Computed values

HfNbSe2Te2 [C2/m]
functional: PBEsol+DMFT
coefficient of the T-linear term in the electronic heat capacity: 8.484 mJ/(mol K²)

RuSe2 [Pa-3]
functional: r2SCAN meta-GGA
orientation-averaged linear thermal expansion coefficient α_L(300 K): 7.517 ppm/K
mean Gruneisen parameter ⟨γ⟩ (300 K): 1.577
constant-pressure heat capacity at 300 K: 69.42 J/(mol K)
entropy at 298.15 K: 81.33 J/(mol K)
expt.: linear thermal expansion coefficient = 8.87 10⁻⁶/K (powder, 298 K, X-ray diffraction), heat capacity = 69.87 J/(mol K) (298.15 K, adiabatic calorimetry), standard entropy = 81.6 J/(mol K) (pyrite type, 298 K)

TiNdGe [P4/nmm, no. 129]
functional: PBEsol+DMFT at 600 K with a fixed double counting
remark: 4f levels left out
magnetic-ion character at the poorer band edge in DMFT, set to 0 if gapless or if a wide band determines the gap: 0.00 %
electronic heat capacity coefficient by DMFT: 14.67 mJ/(mol K²)

Zn₄Cu₈Y [I4/mmm, no. 139]
functional: r2SCAN meta-GGA
energy above the hull (EAH): 43 meV per atom
atomisation energy per atom: 3.31 eV per atom
density of states at the Fermi level: 0.33 per eV per atom
band value of the electronic specific heat coefficient: 10.3 mJ/(mol K²)
volumetric mass density: 8.10 g/cc

RuLaP₂ [P2₁/m, no. 11]
functional: r2SCAN meta-GGA
energy above the hull (EAH): 108 meV per atom
atomisation energy per atom: 5.40 eV per atom
density of states at the Fermi level: 0.42 per eV per atom
band value of the electronic specific heat coefficient: 3.92 mJ/(mol K²)
volumetric mass density: 6.23 g/cc

V₂CoS₆ [C2/m, no. 12]
functional: r²SCAN+rVV10
S_vib(50 K): 12.6 J/(mol K)
S_vib(100 K): 49.5 J/(mol K)
S_vib(200 K): 137.7 J/(mol K)
S_vib(298 K): 209.7 J/(mol K)
S_vib(600 K): 354.6 J/(mol K)
S_vib(1000 K): 467.1 J/(mol K)

Rh₂SrSi [P6₃/mmc, no. 194]
functional: r2SCAN meta-GGA
energy above the hull (EAH): 10 meV per atom
atomisation energy per atom: 5.11 eV per atom
density of states at the Fermi level: 0.44 per eV per atom
band value of the electronic specific heat coefficient: 4.16 mJ/(mol K²)
volumetric mass density: 7.51 g/cc

MnWNb₂ [P4/mmm, no. 123]
functional: r2SCAN meta-GGA
energy above the hull (EAH): 73 meV per atom
atomisation energy per atom: 5.99 eV per atom
density of states at the Fermi level: 0.51 per eV per atom
band value of the electronic specific heat coefficient: 4.84 mJ/(mol K²)
volumetric mass density: 10.85 g/cc
ΔE_f with SOC: 0.038 eV per atom

CoMo₇ [Im3̄m, no. 229]
functional: PBEsol+DMFT
coefficient of the T-linear term in the electronic heat capacity: 38.648 mJ/(mol K²)

Y2Rh3Ir2B4 [Fmmm]
functional: r2SCAN meta-GGA
energy above the hull (EAH): 42 meV per atom
atomisation energy per atom: 6.57 eV per atom
density of states at the Fermi level: 0.29 per eV per atom
band value of the electronic specific heat coefficient: 7.6 mJ/(mol K²)
volumetric mass density: 10.16 g/cc
ΔE_f with SOC: -0.779 eV per atom

PtWZr₂ [P4/mmm, no. 123]
functional: r2SCAN meta-GGA
energy above the hull (EAH): 149 meV per atom
atomisation energy per atom: 6.77 eV per atom
density of states at the Fermi level: 0.61 per eV per atom
band value of the electronic specific heat coefficient: 5.72 mJ/(mol K²)
volumetric mass density: 12.56 g/cc
ΔE_f with SOC: -0.490 eV per atom

PdSn2 [F-43m]
functional: r²SCAN, harmonic, at constant volume
r2SCAN harmonic phonon heat capacity at 298 K: 73.2 J/(mol K)